With HSE06, we obtain for orthorhombic niobium(II) sulfide in Pnma a theoretical band gap E$_g$ of 0.00 eV.
With HSE06, we obtain for monoclinic C$_4$H$_6$O$_4$ in P2$_1$/c a theoretical band gap E$_g$ of 7.03 eV.
Calculations on cubic cesium trichlorostannate in Pm$\bar{3}$m (r2SCAN+rVV10 optimized structure) with G0W0@r²SCAN yield a theoretical band gap E$_g$ of 2.00 eV. Experiment gives it an optical gap of 2.83 eV (at room temperature, by diffuse reflectance, on a powder).
With r²SCAN+rVV10, we obtain for rhombohedral Pd$_3$Te$_4$ in R$\bar{3}$m a theoretical band gap E$_g$ of 0.00 eV. Measurements on Pd1.5Te2 (alloy) find a band gap of 0 eV (a metal, no gap).